We ran PBEsol on Al2PSb [No. 156] (P = 2 GPa) and found that its V/N is 23.9 Å3/atom.
When wurtz-stannite Ag2CdSiS4 is calculated with HSE06, the theoretical direct band gap is 2.21 eV, the density is 4.47 g/cm3 and the energy relative to the most stable decomposition products is -16 meV per atom. Measurements on it find a band gap of 2.56 eV (powder, diffuse reflectance).
When CsCl-type ScAg is calculated with PBEsol, the V/N is 19.4 Å3/atom. When ScAg (Pm-3m) is measured, the volume is 19.86 Å³/atom (diffraction).
We ran PBEsol on the (10-10) surface plane of Nb2CN [No. 164] (thickness t = 5.2 Å) and found that its vacuum work function is 3.55 eV.
We ran r2SCAN on WTiC [No. 119] (at the lattice parameters of WMoC) and found that its average DOS within approximately ±0.2 eV of the Fermi level is 0.472 states/eV per atom.
When SrMgIn6 [No. 225] is calculated with r2SCAN, the V/N is 26.2 Å3/atom.
We ran r2SCAN+rVV10 on CuNi4O5 [No. 12] and found that its site magnetic moment (max.) is 1.57 μ_B and its saturation magnetisation μ_0M_s is 0.00 T.
When Li8CeO6 [No. 148] is calculated with r2SCAN, the theoretical direct band gap is 2.84 eV.
When ScMgB [Cmcm] is calculated with r2SCAN, the density is 2.65 g/cm3, the energy relative to the most stable decomposition products is 73 meV per atom, the atomization energy per atom is 4.37 eV atom⁻¹ and the N(E_F) is 0.51 per eV per atom.
When Sr2ZnO2Cl2 [No. 139] is calculated with r2SCAN+rVV10, the heavier-to-lighter carrier mean effective mass ratio is 1.69.
We ran HSEsol on a 2D sheet of WMoSe4 and found that its theoretical band-gap energy is 2.13 eV.
We ran PBEsol on GaB2N2P [No. 119] (under biaxial strain of +3.6% in the (001) plane, other dimensions fixed) and found that its mean nearest-neighbour (NN) spacing is 1.822 Å, its minimum first-shell coordination distance d_min of P is 1.944 Å and its maximum distance from P to its first-shell neighbors is 1.944 Å.
When FeCrVO7 [No. 173] is calculated with r2SCAN+U, the density is 2.76 g/cm3 and the energy relative to the most stable decomposition products is -3 meV per atom.
When Zr5NiIn2 [No. 140] is calculated with r2SCAN+rVV10, the density is 7.33 g/cm3, the energy relative to the most stable decomposition products is 58 meV per atom, the atomization energy per atom is 5.35 eV atom⁻¹ and the N(E_F) is 0.81 per eV per atom.
We ran PBE+D3 on GaAlP2 [No. 115] and found that its lowest optical-branch frequency at the BZ center (negative for an imaginary mode) is 118.7 cm⁻¹, its mean electronic dielectric constant ε_∞ is 9.257 and its static refractive index n(0) averaged over directions is 3.043.
When Cs3Sb7 [No. 160] is calculated with HSE06, the theoretical band-gap energy is 1.10 eV.
When the (10-10) surface plane of La2Ac [No. 191] is calculated with PBE, the vacuum work function is 2.90 eV.
When Al3B4N [No. 8] is calculated with PBEsol, quasi-harmonic to first order, the orientationally averaged linear TEC α at T = 300 K (GGA-PBEsol) is 5.5 ×10⁻⁶ K⁻¹, the PBEsol mean coefficient of linear thermal expansion (CLTE) between 300 and 1000 K is 8.0 ×10⁻⁶ K⁻¹ and the average Grüneisen parameter at 300 K (PBEsol) is 1.05.
When Li5MgSi2 [P-4m2] is calculated with phonons alone in PBEsol, at 300 K, the electron mean free path λ (300 K) is 12.7 nm.
We ran PBEsol on zinc blende gallium arsenide [No. 216] (under biaxial strain of +1.5% in the (111) plane) and found that its lowest optical-branch frequency at the BZ center (negative for an imaginary mode) is 257.8 cm⁻¹, its mean κ_lat (T = 300 K) is 32.88 W m⁻¹ K⁻¹, its lattice thermal conductivity κ_⊥ (normal to c) at 300 K is 32.27 W m⁻¹ K⁻¹, its lattice contribution to the c-axis thermal conductivity at 300 K is 34.08 W m⁻¹ K⁻¹ and its orientation-averaged phonon thermal conductivity at 300 K for isotopically pure material is 33.52 W m⁻¹ K⁻¹. Measurements on unstrained GaAs (F-43m) find a thermal conductivity of 46 W/(m K) (300 K) and a thermal conductivity of 46 W/(m K) (typical value). Measurements on unstrained GaAs (zincblende, F-43m) find a thermal conductivity of 0.44 W/(cm K) (300 K).
When CaAs2O6 [No. 162] is calculated with HSE06@PBE, the theoretical lowest direct bandgap is 5.692 eV.
When L12 Ag3In (under biaxial strain of -1.5% in the (001) plane) is calculated with PBEsol (remark: doubtful: the k-mesh, or the interpolation on it, may be too coarse), the lowest optical-branch frequency at the BZ center (negative for an imaginary mode) is 90.40 cm⁻¹, the ρ_ab (phonon-limited, 300 K) is 5.311 uOhm cm, the phonon-limited electrical resistivity ρ_c at 300 K is 5.069 uOhm cm, the electron-phonon coupling strength λ is 0.315 and the electronic mean free path ℓ at 300 K is 18.32 nm.
We ran r2SCAN on AuCu3-type ScIn3 [No. 221] and found that its room-temperature resistivity is 15.3 uOhm cm.
When zinc blende ZnSe [No. 216] (under biaxial strain of -1% in the (111) plane) is calculated with LAK, the strain energy E_s is 2.625 meV per atom and the average in-plane normal stress (+ tensile, − compressive) is -1.444 GPa.
When Cs2SnGeBr6 [No. 8] is calculated with r2SCAN+rVV10, the formation energy is -1.29 eV atom⁻¹.
When GeSi3 [P3m1] (+2.4% biaxial strain in the (0001) plane) is calculated with PW91, the theoretical lowest direct bandgap is 0.251 eV.
We ran GW (G₀W₀@PBEsol) on GaAl2P2As [No. 119] and found that its theoretical band-gap energy is 2.09 eV.
When Eu2C6HS [P3m1] is calculated with r2SCAN, the K_0 is 103 GPa.
When Ta2NbN3 [No. 155] (under biaxial strain of +3.6% in the (0001) plane, other dimensions fixed) is calculated with PBEsol, the theoretical band-gap energy is 0.00 eV.
When Fe5F12 [No. 12] is calculated with PBE, the formation energy is -2.02 eV atom⁻¹.
When C15 SrPt2 is calculated with r2SCAN, the formation energy is -0.95 eV atom⁻¹.
We ran r2SCAN on Ag3Sb2Br9 [P3] and found that its V/N is 33.4 Å3/atom.